According to r2SCAN+rVV10, amorphous (SiO₂)₀.₇₆₈(P₂O₅)₀.₀₈₁(ZrO₂)₀.₁₅₁ (remark: a learned potential made the glass) has a material density of 2.67 g/cc.
According to r2SCAN, VFe4Co3Be16 [P-43m] has a net spin moment of 0.52 μB/atom.
According to PBEsol, LaPt₃ [Pm3̄m] has a cell volume per atom of 18.1 Å³ per atom. As measured, LaPt3 (Pm-3m) has a volume of 16.91 Å³/atom (diffraction).
At the r2SCAN level, YCo₂Ga₅ [Immm] shows a second-order elastic constant C44 of 37.4 GPa, a second-order elastic constant C55 of 44.6 GPa and a second-order elastic constant C66 of 62.5 GPa.
At the r2SCAN level, Rb₂LiVO₄ [Cmc2₁] (T = 300 K) shows a percentage ratio of third-order to harmonic forces under classical thermal sampling of 17.
At the r2SCAN+U level, KLi2NpBr6 [R3] shows a Li–Br nearest-neighbor distance of 2.67 Å, a Np–Br nearest-neighbor distance of 2.92 Å and a K–Br nearest-neighbor distance of 3.18 Å.
At the r2SCAN+SOC level, VFeAu [I4mm] shows a magnetocrystalline anisotropy constant of -5.87 MJ/m³, a magnetic anisotropy ΔE of -0.80 meV per magnetic atom and a spin part of the magnetisation of 0.19 T.
According to r2SCAN, Ba₂Mn₂O₅ [Ama2] has a formation enthalpy of -2.59 eV/atom.
According to HSE06, Ra₄Mg₄SbP₃H₄ [P3m1] has an electron effective mass m* of 0.38 m₀.
According to HSE06+SOC, electron carriers in CdZn₃O₄ [P3m1] has a S at carrier concentration 1e+18 cm⁻³ and T = 900 K of -457 μV K⁻¹, a S at carrier concentration 1e+19 cm⁻³ and T = 900 K of -264 μV K⁻¹ and a S at carrier concentration 1e+20 cm⁻³ and T = 900 K of -103 μV K⁻¹.
At the HSE06 level, Ga on Hf's site next to La on Hf's site in HfZrO4 [Pc] (an ordered alloy) (remark: the host may rearrange around Ga_Hf–La_Hf(+1); a lower state of Ga_Hf–La_Hf(+1) may be missing; the host may rearrange around La_Hf(+1)) shows an association energy (positive means attraction) for Ga_Hf× + La_Hf• ⇌ (Ga_Hf–La_Hf)• of 1.59 eV.
According to r2SCAN, Al₅AsSb₄ [R3m] (under an applied pressure of 1.5 GPa) has a cell volume per atom of 27.5 Å³ per atom.
According to r2SCAN+rVV10, AgCd₂AlSe₄ [I4̄2m] has a second-order elastic constant C11 of 72.2 GPa, a second-order elastic constant C12 of 51.4 GPa, a second-order elastic constant C13 of 51.3 GPa, a second-order elastic constant C33 of 65.6 GPa, a second-order elastic constant C44 of 22.3 GPa and a second-order elastic constant C66 of 23.0 GPa.
According to HSE06, the random-alloy phase of CdSnP₁.₈As₀.₂ [I4̄2d] has a calculated electronic band gap of 1.14 eV.
According to r2SCAN+D3(BJ), PtSn2Nb2S10 [P-3m1] (at 4 GPa) has a cell volume per atom of 19.1 Å³ per atom.
At the r2SCAN level, Ba4Se2BrCl3 [Cm] shows a lowest zone-centre optic mode frequency (negative when imaginary) of 47.65 cm⁻¹, an ε∞ (isotropic average) of 3.578 and a mean long-wavelength refractive index of 1.891.
According to r2SCAN with HSE06 band edges, Ba vacancy in BaSi4O9 [P-6c2] (remark: further charges may be stable) has an emission FWHM at 300 K for electron capture in charge state -1 of 0.88 eV.
According to HSE06+SOC, electron carriers in Li₂Pt(OH)₆ [P3̄] has a S at carrier concentration 1e+18 cm⁻³ and T = 300 K of -652 μV K⁻¹, a S at carrier concentration 1e+19 cm⁻³ and T = 300 K of -454 μV K⁻¹, a S at carrier concentration 1e+20 cm⁻³ and T = 300 K of -260 μV K⁻¹ and a S at carrier concentration 1e+21 cm⁻³ and T = 300 K of -92 μV K⁻¹.
At the r2SCAN+rVV10 level, TlOsOCl4 [C2/m] shows a cell volume per atom of 22.0 Å³ per atom.
According to r2SCAN, Y4Pd2Ag [R-3m] has a real part of the relative permittivity at 633 nm of -4.2 and an ε2 at 633 nm of 7.7.
At the r2SCAN level, V₅Mo₄Cr [P4/mmm] shows a reflectance at 450 nm of 57 %, a reflectance at 550 nm of 60 %, a reflectance at 633 nm of 58 % and a reflectance at 650 nm of 58 %.
According to HSE06+SOC, electron carriers in Ba₃PdAl₁₀O₂₀ [C2/m] (remark: The electrons are so heavy that they may hop rather than move in bands, which the calculation assumes) has a S at carrier concentration 1e+18 cm⁻³ and T = 900 K of -793 μV K⁻¹, a S at carrier concentration 1e+19 cm⁻³ and T = 900 K of -594 μV K⁻¹, a S at carrier concentration 1e+20 cm⁻³ and T = 900 K of -396 μV K⁻¹ and a S at carrier concentration 1e+21 cm⁻³ and T = 900 K of -201 μV K⁻¹.
At the r2SCAN level, Sr₂Zn₇F₁₈ [P1̄] shows an energy above the convex hull of 21 meV per atom, a cohesive energy per atom of 4.04 eV/atom and a D_calc of 4.97 g/cc.
According to MACE-MPA-0 (machine-learned potential), Si₃Ge₃N₈ [R3̄m] has a lowest zone-centre optic mode frequency (negative when imaginary) of 227.4 cm⁻¹.
According to GW (G0W0@HSE06), perovskite YTiO₃ has a calculated electronic band gap of 2.58 eV. In the lab, it shows a band gap of 1.0 eV (Mott gap, approximate).
According to r2SCAN, Hf₅ZrN₄ [C2/m] has a hyperbolic bandwidth of 0.00 eV and a ⟨ε2^inter⟩ (800–2500 nm) of 30.
According to r2SCAN, V₂Rh₃Pt₃ [Pm] has a formation enthalpy of -0.48 eV/atom.
According to r2SCAN+rVV10, amorphous (GeO₂)₀.₄₆(TeO₂)₀.₅₄ (remark: a learned potential made the glass; this method failed its lab check; its conductivities tend to be low) has a 600 K thermal conductivity by the Allen-Feldman (AF) method of 0.583 W m⁻¹ K⁻¹.
At the r2SCAN level, LiBa₃PtO₆ [R3̄c] shows a magnetic Curie temperature of 109 K, a mean-field critical temperature of 165 K, a Curie–Weiss temperature of 165 K and a magnon band width of 183 meV.
At the r2SCAN level, Ca₃Zr₂O₇ [Cmcm] shows an EFG Vzz (Zr) of 3.62 ×10²¹ V/m², a Zr quadrupolar asymmetry parameter ηQ of 0.64, a magnitude of CQ(Zr) of 15.4 MHz and a highest NQR transition frequency for Zr of 4.33 MHz.
At the r2SCAN level, Sn₇Ge₄Pb [P3m1] shows a D_calc of 5.837 g/cc, a mean nearest-neighbour distance of 2.690 Å, a cell parameter a of 4.466 Å, a c of 21.89 Å and a mean distance between the lead site and the 4 closest atoms of 2.786 Å.
At the r2SCAN+rVV10 level, amorphous (Nb₂O₅)₀.₁₅₆(TeO₂)₀.₈₄₄ (remark: a learned potential made the glass) shows a harmonic cV at 500 K of 0.460 J/g·K and a harmonic cV at 600 K of 0.474 J/g·K.